Simulation summary

rhombohedral VMnH₄ [R3̄m] by DFT-r2SCAN -> formation energy per atom -0.16 eV atom⁻¹
monoclinic YCs₂BiSeS₃ [Pm] by DFT-PBEsol -> formation energy per atom -1.34 eV atom⁻¹
triclinic C₁₁H₈Br₂ [P1̄] by r2SCAN+rVV10 -> formation energy per atom 0.00 eV atom⁻¹
tetragonal ErRu₂P₂ [I4/mmm] by DFT-r2SCAN -> formation energy per atom -1.14 eV atom⁻¹
V2RhGa [Pmmn] by DFT-r2SCAN -> formation energy per atom -0.42 eV atom⁻¹
rhombohedral Sr₃Y₄O₉ [R3] by BEEF-vdW (remark: doubtful: it includes the strain energy of another functional's geometry) -> formation energy per atom -3.32 eV atom⁻¹
CsCl-type ScPd by DFT-PBEsol -> formation energy per atom -0.90 eV atom⁻¹ [experiment: formation enthalpy = -178 kJ/mol (by direct synthesis calorimetry)]
hexagonal NbReSi [P6̄2m] by DFT-r2SCAN -> formation energy per atom -0.56 eV atom⁻¹
monoclinic V₂WTe₆ [C2/m] by r2SCAN+rVV10 -> formation energy per atom -0.27 eV atom⁻¹
hexagonal La₂Ag₆Al₃ [P6̄2m] by DFT-r2SCAN -> formation energy per atom -0.25 eV atom⁻¹
orthorhombic CuBe₂AlTe₄ [Pmn2₁] by HSE06+D3 -> formation energy per atom -0.41 eV atom⁻¹
tetragonal FeMn₄Ge₃ [P4/mmm] by DFT-HSE06 (remark: doubtful) -> formation energy per atom 0.06 eV atom⁻¹
In4BN2Sb3 [R3m] by DFT (LDA) -> formation energy per atom 0.06 eV atom⁻¹
monoclinic Y₃GaAl₃N₇ [Cm] by vdW-DF (remark: doubtful: it includes the strain energy of another functional's geometry) -> formation energy per atom -1.37 eV atom⁻¹
cubic ReFeCoGe [F4̄3m] by TM -> formation energy per atom 0.08 eV atom⁻¹
rhombohedral SrBiMnFeO₆ [R3] by r2SCAN+U -> formation energy per atom -2.04 eV atom⁻¹